DFT results

1. KBaLaWO6 (F-43m): r²SCAN lattice constant a 8.596 Å, density 6.224 g/cm³, mean distance to the nearest neighbour 2.198 Å
2. orthorhombic calcium zirconate: r²SCAN lattice constant a 5.780 Å, lattice constant b 8.022 Å, lattice constant c 5.589 Å, density 4.596 g/cm³, mean distance to the nearest neighbour 2.147 Å, shortest distance from O to its first shell of neighbours 2.097 Å; vs experimental value: a = 5.761, b = 8.021, c = 5.594 Å (on the paper's own axes), density = 4.621 g/cm³ (perovskite type, X-ray cell volume)
3. CNTiZr (R3m), [11̄00] axis strained uniaxially by -2.4%: r²SCAN lattice constant a 3.117 Å, lattice constant c 15.59 Å, density 6.184 g/cm³, mean distance to the nearest neighbour 2.181 Å, shortest distance from C to its first shell of neighbours 2.147 Å, longest distance from C to its first shell of neighbours 2.283 Å
4. AsClTe (P6₃mc): HSE06+D3 lattice constant a 3.870 Å, lattice constant c 12.38 Å, density 4.922 g/cm³, mean distance to the nearest neighbour 2.744 Å, shortest distance from Te to its first shell of neighbours 2.737 Å, longest distance from Te to its first shell of neighbours 2.737 Å